Table 3. Electron affinity of some elements
Element	EA (eV)
yttrium	0.31
zirconium	0.43
niobium	0.92
molybdenum	0.75
ruthenium	1.05
rhodium	1.14